Calculated properties

crystal, symmetry, system, theory, remark, result, expt.
C-type Sc2O3, -, fluorine replacing oxygen paired with a scandium vacancy, DFT-r2SCAN, the host may rearrange around F_O–v_Sc(+1), binding energy of the complex for F_O⁺¹ + V_Sc⁰ → (F_O–V_Sc)⁺¹ (positive if bound) 0.82 eV, -
La6MgSi2, Immm, -, DFT-r2SCAN, -, shortest Si–Si distance 2.40 Å; d_NN(La–Si) 3.05 Å; d_NN(La–Mg) 3.37 Å, -
PbGe5O12(0001) slab, P-31m, -, DFT-r2SCAN, may be polar, specific surface energy 1.70 J m-2, -
Ti6ZnAl5, Cmmm, -, DFT-r2SCAN, -, density of electronic states at ε_F 0.46 per eV per atom, -
α-ThSi2-type LaSi2, -, -, DFT-PBEsol, without LO-TO splitting, highest-frequency Γ mode without LO–TO splitting 410 1/cm, -
LaYAl3, Cmcm, -, DFT-r2SCAN, -, mean interband ε″ (800–2500 nm) 32, -
TaWFe4, P-3m1, -, EAM (force field), -, mean atomic volume 12.9 Å3/atom, -
tetragonal SrSnO3(110) slab, I4/mcm, "terminated by Sr2O2 over O, from the bulk band edges", DFT-r2SCAN, -, surface ionization energy 4.70 eV, "SrSnO3 (Pnma): surface ionisation energy = 7.923 eV (film, 11 nm, in situ UPS)"
Cs2NbI4Br2, I4/mmm, -, r2SCAN+rVV10, -, energy above the convex hull 0.0 meV/atom; energy of cohesion 3.21 eV/atom; theoretical density 4.75 g/cm³; energy of formation including the spin-orbit interaction -1.302 eV/atom, -
NiO2(111) slab, Fd-3m, no spin, r2SCAN+U, -, specific surface energy 2.18 J m-2, -
LaIrSi, P6_3/mmc, -, DFT-r2SCAN, -, maximum ρλ over the transport axes 16.9 ×10⁻¹⁶ Ω m², -
Ba3Ge2As4, C2/c, -, r2SCAN+rVV10, -, ΔE(VB1–VB2) 0.07 eV, -
FeGa2Sn, P4/mmm, -, DFT-r2SCAN, -, heat of formation 0.06 eV/atom, -
Sr5CaAl2O8F2, Fmm2, sulfur replacing fluorine, r2SCAN with HSE06 band edges, further charges may be stable, (+1/−1) CTL above the VBM 1.28 eV; (+1/−1) CTL below the CBM 4.72 eV, -
ZrMoWO8, P3m1, -, DD-r2SCANH, -, computed electronic band gap 6.01 eV, -
L12 TaCo3, Pm-3m, -, DFT-r2SCAN, -, density of states N(E) averaged over approximately E_F ± 0.4 eV 0.826 states/eV per atom, -
Rb2PuBr4, C2/m, -, r2SCAN+rVV10, -, d_NN(Pu–Br) 2.97 Å; d_NN(Rb–Br) 3.41 Å, -
CaC2, R-3m, -, r2SCAN shifted to the HSE06 gap, -, RI at 589 nm (polarization ⊥ c) 1.82; real part of the refractive index for E ∥ c at 589 nm 2.24, CaC2 (I4/mmm): refractive index = 1.75
Li2Ta4O11, R-3c, -, r2SCAN shifted to the HSE06 gap, -, refractive index n (λ → ∞) 2.08; electronic part of the relative permittivity (ε_el) 4.31; refractive index at a wavelength of 589 nm 2.13; long-wavelength birefringence 0.064; birefringence at 589 nm 0.073; Abbe's number 29, -
Cu4Au3Ga2, C2/m, -, DFT-r2SCAN, -, colour parameter L* 85; a* (CIELAB colour) 2; yellowness (b*) 8; CIELAB chroma 8, -
Pr2MoB2O9, P-1, "magnesium replacing praseodymium, site 2i at 0.13 0.42 0.31", r2SCAN with HSE06 band edges, 4f levels left out, (0/−1) CTL above the VBM 0.95 eV; (0/−1) CTL below the CBM 3.78 eV, -
BiAuSe, P3m1, -, r2SCAN+rVV10, -, principal EFG component V_zz at the Bi site 5.52 ×10²¹ V/m²; EFG asymmetry parameter η at the Bi site 0.00; abs(C_Q) for Bi 56.3 MHz; highest zero-field quadrupole resonance frequency of the Bi nuclei 9.38 MHz; principal EFG component V_zz at the Se site 4.52 ×10²¹ V/m²; EFG asymmetry parameter η at the Se site 0.00, -
ScGaSb2, Pmn21, -, r2SCAN+rVV10, -, net magnetic moment μ 0.00 μB/atom, -
K4Na2AsSb, P-6m2, -, GAM, without LO-TO splitting, highest-frequency Γ mode without LO–TO splitting 143 1/cm, -
Mn4PtAl2B4O12(001) slab, I-42m, -, r2SCAN+U, may be polar, specific surface energy 1.12 J m-2, -
ordered In0.5Al0.5N, P3m1, -, DFT-r2SCAN, -, computed lowest direct band-gap energy E_dir 1.381 eV, "In0.5Al0.5N (alloy, wurtzite, P63mc): optical gap = 2.56 eV (film, sputtered on sapphire, degenerate n-type 10^20-10^21 cm-3, Burstein-Moss shifted)"
Sr4OI6, P6_3mc, -, r2SCAN+rVV10 and r2SCAN, -, conduction-band Fröhlich electron–phonon coupling constant 3.28; e⁻ polaron binding energy 71 meV; conduction-band polaron mass 1.5 m_0; Frohlich coupling strength for holes 4.31; binding energy E_pol of a hole polaron 94 meV; polaron effective mass m_p* (holes) 4.1 m_0, -
FeB-type TiB(101) covered by Ti(0001), -, -, r2SCAN+rVV10, -, interfacial work of separation 5.37 J m-2; adhesion energy W_ad (capped at twice the metal's surface energy) 4.81 J m-2; wetting angle θ 0 °; film–substrate separation 1.46 Å, -
MgBeS2, I-42d, beryllium vacancy, r2SCAN with HSE06 band edges, further charges may be stable, number of unpaired electrons per defect of charge +2 0.00; number of unpaired electrons per defect of charge 0 0.00; number of unpaired electrons per defect of charge -1 1; number of unpaired electrons per defect of charge -2 0.00, -
ordered Zr0.25Ti0.75Ru, Pmmm, recoil-free γ-ray resonance absorption by ruthenium-99, DFT-r2SCAN, -, mean IS (vs. metallic Ru) 0.00 mm/s, -
Ca2CrN3, P-1, -, DFT-r2SCAN, -, conduction-band Fröhlich electron–phonon coupling constant 1.88; e⁻ polaron binding energy 104 meV; conduction-band polaron mass 2.2 m_0; Frohlich coupling strength for holes 2.17; binding energy E_pol of a hole polaron 120 meV; polaron effective mass m_p* (holes) 3.3 m_0, -
B19 Mg0.5Cd0.5, -, -, DFT-r2SCAN, -, reflectivity at 450 nm 84 %; reflectivity at 550 nm 87 %; reflectivity at 633 nm 84 %; reflectivity at 650 nm 83 %, -